Simulation summary

At the r2SCAN+rVV10 level, the (001) surface of La2Sb (I4/mmm) (ending in La over Sb) shows a work function of 2.40 eV.
According to r2SCAN+rVV10, orthorhombic BeHfTe (Cmcm) has a formation energy of -0.66 eV per atom.
At the PET-OMAD-S (machine-learned potential) level, orthorhombic PdAg (Pmma) shows a volume of 15.5 Å³ per atom.
At the evGW0@r2SCAN level, tetragonal MgLiAgTiSe4 (I-4) shows a calculated band gap of 2.95 eV.
At the r²SCAN level, hexagonal MgPdGa (P-6m2) shows a formation energy of -0.56 eV per atom.
According to PET-MAD-S 1.6 (machine-learned potential), zinc-blende GaSb (F-43m) (+1.2% shear strain between [001] and [110]) (remark: without LO-TO splitting) has a highest zone-center phonon of 223 cm⁻¹. Measurements on unstrained GaSb (zinc blende, F-43m) find a highest zone-centre phonon of 225.6 cm⁻¹ (Raman scattering).
At the r²SCAN level, Pr4(SeO3)2(SeO4)F6 (C2/c) (remark: 4f levels left out) shows an energy above hull of 0.0 meV/atom and a density of 5.40 g/cm³.
At the r²SCAN level, wurtz-kesterite Ag2ZnSiS4 shows a shear modulus of 20 GPa and a Young's modulus of 56 GPa.
At the r²SCAN level, trigonal ordered Ba0.5Ca0.5MgIn (P-3m1) shows an interband ε2 (3 eV) of 11 and an interband ε2 (5 eV) of 3.8.
According to r2SCAN+rVV10, PtTe(0001) [R-3m] on top of Ga2AsP(100) [P-4m2] [zincblende (110)] has a shortest distance across of 2.99 Å and an interface dipole of -0.176 eV.
According to r2SCAN's bands fitted to HSE06's (with spin-orbit coupling), orthorhombic K2AuP (Cmcm) has a band gap of the bands used, in HSE06 with spin-orbit coupling of 1.41 eV.
According to HSE06 with spin-orbit coupling, Mg2CdTe3 (Cc) has an excess of the least direct gap over the band gap by HSE06 with spin-orbit coupling of 0.00 eV and a narrowing of HSE06's band gap by spin-orbit coupling of 0.29 eV.